Y₃RhPtIn₃Ge (space group P-6, #174) was studied in DFT (r2SCAN), where its nearest neighbours (Rh–In) equals 2.76 Å, its nearest neighbours (Pt–In) equals 2.80 Å, its nearest neighbours (In–Ge) equals 2.90 Å and its nearest neighbours (Y–Pt) equals 3.02 Å.
nickel carbodiimide (space group R-3m, #166) was studied in GAM, where its volume equals 10.5 Å³/atom. Experimentally, NiCN2 (P63/mmc) has a volume of 9.98 Å³/atom (293 K, diffraction).
Y₅Sc₅Si₆ (space group Amm2, #38) was studied in DFT (r2SCAN), where its hydrostatic bulk modulus equals 81.6 GPa.
Within DFT (LDA), cadmium hafnate (space group R-3, #148) (remark: doubtful: it includes the strain energy of another functional's geometry) is found to have a formation energy of -2.99 eV/atom.
Within SOGGA11, CeRhIn (space group P-62m, #189) (under biaxial strain of +1.5% in the (0001) plane, other dimensions fixed) is found to have a theoretical band gap of 0.00 eV.
indium germanate (space group Fd-3m, #227) was studied in DFT (r2SCAN), where its density equals 7.00 g/cm³, its energy above competing phases equals -8 meV/atom and its cohesive energy equals 4.79 eV/atom.
CaYRh2 (space group Fm-3m) was studied in DFT (r2SCAN), where its formation energy equals -0.61 eV/atom.
Within DFT (r2SCAN), the (10-2) surface plane of double perovskite La₂NiPtO₆ is found to have a surface energy of 1.47 J/m2.
chalcopyrite manganese germanium diarsenide was studied in DFT (r2SCAN), where its theoretical band gap equals 1.06 eV.
Within r²SCAN+rVV10, amorphous SiO₁.₀₆₃N₀.₆₂₄ (remark: a learned potential made the glass) is found to have a harmonic heat capacity (500 K) of 0.965 J/(g K) and a harmonic heat capacity (600 K) of 1.03 J/(g K).
Within r²SCAN+rVV10, RbBiBr₄ (space group C2/c, #15) is found to have a hole mass (at 11° from [10−1]) of 1.3 m_e, a hole mass (along [101]) of 4.3 m_e and a hole mass (along b) of 6.3 m_e.
Within DFT (r2SCAN), trivanadium tetrasulfide (space group P6₃/m, #176) is found to have a log moment slope with log volume of 0.87 and a hydrostatic bulk modulus of 57.2 GPa.
C_N substitutional defect at the interface between Pt(311) and GaN(10-10) (2.02 × 10¹⁴ atoms per square centimeter) was studied in hybrid DFT (HSE06) (remark: this method puts another site lower; an idealized interface; the same calculation in r2SCAN failed its lab check on Si and Ge), where its energy relative to the main interface site (in place of N, in the third atomic layer of GaN) equals 1.26 eV and its energy relative to the main interface site (in place of N, in the first atomic layer of GaN) equals -0.07 eV.
MnRh₄Ga₅ (space group P4/mmm, #123) was studied in DFT (r2SCAN), where its permittivity at 633 nm (ε1) equals 1.0 and its permittivity at 633 nm (ε2) equals 15.
Within hybrid DFT (HSE06), BeZn₃Cd₆S₂Te₈ (space group P1, #1) is found to have a density of 5.501 g/cm³, a mean distance to the nearest neighbour of 2.548 Å, a lattice constant a of 7.591 Å, a lattice constant b of 7.590 Å, a lattice constant c of 11.55 Å and a mean distance from the Be site to its first shell of neighbours of 2.097 Å.
Conduction electrons in K₃SiF₇ (space group P4/mbm, #127) was studied in r²SCAN + SOC, where its Seebeck coefficient at 300 K (doping 1e+18 per cm³) equals -417 μV/K, its Seebeck coefficient at 300 K (doping 1e+19 per cm³) equals -224 μV/K and its Seebeck coefficient at 300 K (doping 1e+20 per cm³) equals -73 μV/K.
Within r²SCAN+rVV10, a statistically disordered mixed crystal of MgTe₀.₃₇₅Se₀.₆₂₅ (space group P6₃mc, #186) is found to have a volume of 28.6 Å³/atom.
Within DFT (r2SCAN), YCo₃O₆ (space group C2/m, #12) is found to have a theoretical least direct gap of 1.92 eV.
Within r²SCAN+U, K₃CeNb₂O₈ (space group P-3m1, #164) is found to have an energy above hull of 44 meV/atom and a density of 3.66 g/cm³.
Se replacing As in MgAs₂ (space group I4₁22, #98) was studied in hybrid DFT (HSE06), where its transition level above valence band (+1/0) equals 1.36 eV, its transition level below conduction band (+1/0) equals 0.13 eV, its transition level above valence band (0/-1) equals 1.45 eV and its transition level below conduction band (0/-1) equals 0.04 eV.
Within WC, ZnPb₄S₄Se (space group R3m, #160) (remark: doubtful: it includes the strain energy of another functional's geometry) is found to have a formation energy of -0.56 eV/atom.
Zr₂MoO₆ (space group P-1, #2) was studied in r²SCAN+U, where its energy above hull equals 74 meV/atom and its density equals 6.08 g/cm³.
Within DFT (r2SCAN), FeCoNiIr (space group Pmmm, #47) is found to have an electrons per atom (filled shells, Fe 3d) of 6.6, a band centre from the Fermi level (filled shells, Fe 3d) of -3.28 eV, an electrons per atom (filled shells, Co 3d) of 7.7, a band centre from the Fermi level (filled shells, Co 3d) of -2.70 eV, an electrons per atom (filled shells, Ni 3d) of 8.8 and a band centre from the Fermi level (filled shells, Ni 3d) of -2.03 eV.
SrH₂Te₂O₈ (space group C2/c, #15) was studied in DFT (r2SCAN), where its net magnetic moment equals 0.00 μB/atom.
The (211) surface of Ta3Ga2 (space group P4/mbm) was studied in DFT (r2SCAN), where its adsorption energy of whole N2 in r2SCAN equals -2.22 eV.
Within r²SCAN and HSE06, CuTaO₃F (space group P-1, #2) is found to have an electronic permittivity of 3.70, an ionic permittivity of 6.56, a refractive index of 1.92, a birefringence of 0.204, a reflectance below the gap of 0.100 and an electronic polarisability of 8.47 Å³ per formula unit.
Ba2Ag2Se3 (space group C2/m) was studied in r²SCAN and r²SCAN+rVV10, where its highest polar longitudinal frequency equals 182 cm-1.
Zr₂ZnC (space group Cmcm, #63) was studied in DFT (r2SCAN), where its elastic constant (C11) equals 290 GPa, its elastic constant (C12) equals 66.3 GPa, its elastic constant (C13) equals 74.0 GPa, its elastic constant (C22) equals 226 GPa, its elastic constant (C23) equals 53.1 GPa and its elastic constant (C33) equals 317 GPa.
Within r²SCAN+rVV10, scandium(III) telluride (space group C2/m, #12) (temperature: 600 K) is found to have a cubic forces at classical thermal displacements percent of harmonic of 27, a four phonon percent of heat carrying phonons scattering of 10 and a tunnelling percent of conductivity of 10.
Within r²SCAN+rVV10, nickel thiocyanate (space group C2/m, #12) is found to have a highest phonon frequency of 2221 cm-1, a highest longitudinal phonon frequency at gamma of 2221 cm-1, a mean phonon frequency of 491 cm-1, a Debye temperature of the mean phonon frequency of 942 K, a widest phonon gap of 1366 cm-1 and a zero point energy of 91.3 meV/atom.
Within DFT (r2SCAN), monoclinic LiVO3 (space group C2/c) is found to have a density of 3.03 g/cm³, an energy above competing phases of -4 meV/atom and a cohesive energy of 5.48 eV/atom. In the lab, it shows a density of 3.0005 g/cm³ (monoclinic).
Ho3Cu4Sn4 (space group C2/m) was studied in DFT (r2SCAN), where its volume equals 20.2 Å³/atom.